| Crystal | Symmetry | Case | Method | Remark | Result | experimental value |
|---|---|---|---|---|---|---|
| tetragonal MgGeAs2 (magnesium germanium arsenide) | I-42d | - | r²SCAN | - | D_calc 4.16 g cm⁻³; energy relative to competing phases 8 meV/atom; atomization energy per atom 3.19 eV per atom | - |
| monoclinic InPdAu4 | C2/m | - | GGA-PBEsol | - | lowest q = 0 optical phonon frequency ν_opt (minus sign if imaginary) 58.90 cm-1; λep 0.283; electron MFP at room temperature 14.66 nm | - |
| amorphous Al77Ti14Hf9 oxide | - | - | r²SCAN+rVV10 | a learned potential made the glass | Cahill-Pohl minimum thermal conductivity at room temperature 1.4 W/m-K; high-temperature limit of the Cahill-Pohl minimum thermal conductivity 1.7 W/m-K; longitudinal sound velocity vl 7.32 km s⁻¹; shear wave velocity 3.93 km s⁻¹ | - |
| (0001)-oriented hexagonal Sm3La surface | P6_3/mmc | - | r²SCAN | - | surface energy per unit area 0.8 J m-2 | - |
| hexagonal W3VSe8 | P-6m2 | at 300 kelvin | r²SCAN+rVV10 | - | phonon thermal conductivity along the a axis 49 W/m-K; κph ∥ b 49 W/m-K; κL,c 0.89 W/m-K | - |
| antiperovskite tetracobalt nitride | - | biaxial ε∥ = -1.5%, (111) plane | GGA-PBEsol | - | lowest q = 0 optical phonon frequency ν_opt (minus sign if imaginary) 104.8 cm-1 | - |
| orthorhombic Al3Y2Si4 | Cmce | - | r²SCAN | - | unscreened plasma frequency 3.49 eV; RMS Fermi velocity 5.70 ×10⁵ m/s; product of resistivity and mean free path 25.9 ×10⁻¹⁶ Ω m²; ωp,min 1.97 eV; ωp,max 4.71 eV; ρλ product along the best axis 17.3 ×10⁻¹⁶ Ω m² | - |
| Hf2WAu | P4/mmm | - | r²SCAN | - | imaginary part of the interband dielectric function at 0.5 eV 58; imaginary part of the interband dielectric function at 0.75 eV 35; imaginary part of the interband dielectric function at 1 eV 22; imaginary part of the interband dielectric function at 1.25 eV 20; imaginary part of the interband dielectric function at 1.5 eV 18; imaginary part of the interband dielectric function at 2 eV 14 | - |
| orthorhombic HgP2 | Pna2_1 | temperature: 300 | derived from AMSET without the carriers' screening of phonons (r²SCAN's bands fitted to HSE06's, with spin-orbit coupling), and from the phonons' Boltzmann equation (r²SCAN+rVV10) | - | dimensionless figure of merit at 600 K, optimized over hole concentration, with the phonon thermal conductivity scaled from 300 K 0.9 | - |
| orthorhombic C13H6F4O4S | P2_12_12_1 | - | SevenNet-0+D3(BJ) (machine-learned potential) | - | volume 11 Å³ per atom | volume = 10.89 Å³/atom (120 K, diffraction) |
| tetragonal In2GeTe | I-42d | +1.6% biaxial (001) strain at constant perpendicular cell length | PET-MAD-S 1.6 (machine-learned potential) | without LO-TO splitting | highest optical phonon frequency at Γ 232 cm-1 | - |
| monoclinic Y3PrS6 | P2_1/m | at 300 kelvin | r²SCAN | - | upper cut-off frequency enclosing 50% of the integrated spectral thermal conductivity κ(ω) for 100 nm grains 66 cm-1; upper cut-off frequency enclosing 90% of the integrated spectral thermal conductivity κ(ω) for 100 nm grains 142 cm-1 | - |
| tetragonal Cu3CaBa2O6 | P4/mmm | - | r²SCAN+U | - | ⟨V_Bader⟩(Ba) 23.5 Å^3; ⟨V_Bader⟩(Ca) 11.0 Å^3; ⟨V_Bader⟩(Cu) 14.2 Å^3; ⟨V_Bader⟩(O) 13.0 Å^3 | - |
| orthorhombic Cu11P3 | Amm2 | - | r²SCAN | - | small-sphere absorption in water over the 400–700 nm range 15 μm²/μm³; small-sphere absorption in water over the 700–1350 nm range 4.4 μm²/μm³ | - |
| Sr2AsH | P21/c | - | HSE06 | - | calculated band gap 2.1 eV | - |
| orthorhombic Cu2Ir2La3Si4 | Immm | - | r²SCAN | - | ⟨ε2^inter⟩ (800–2500 nm) 23 | - |